DFT results

Compound  Symmetry  Case  Method  Result  measured
La2Te4O11  C2/c  -  DFT-r2SCAN  rms displacement of O along the a axis at 298 K 0.107 angstrom; rms displacement u_rms of O along [010] at T = 298 K 0.114 angstrom; root mean square atomic displacement (O, ∥ c, 298 K) 0.119 angstrom  -
WC-type hafnium monosulfide  -  -  DFT-r2SCAN  modulus of rigidity 101 GPa; E-modulus 250 GPa  -
SrPd2Al  P63/mmc  -  DFT-r2SCAN  palladium 4d occupation number per atom 9.5; centroid of the occupied Pd 4d PDOS (E_F = 0) -3.17 eV; aluminum 3p occupation number per atom 2.3; centroid of the occupied Al 3p PDOS (E_F = 0) -2.79 eV  -
Sr3Pd3In  Cmcm  -  Meep, on r²SCAN  wire-grid extinction ratio (ER) at λ = 248 nm 10.6 dB; pass-axis transmittance of the wire grid at 248 nm 35 %  -
anhydrous zinc sulfate  Pnma  -  DFT-r2SCAN  r²SCAN energy gap without spin-orbit interaction 4.84 eV  -
LaHfVO5  Pca21  no spin  DFT-r2SCAN  ρ 7.61 g/cc; cohesive energy E_c 7.01 eV atom⁻¹  -
CaIrSn2  Cmcm  -  DFT-r2SCAN  intrinsic resistivity at 300 K 21.0 uOhm cm  -
Ni2Si  Pnma  -  HSE06+D3  volume per atom 10.2 A^3/atom  volume = 10.92 Å³/atom (diffraction)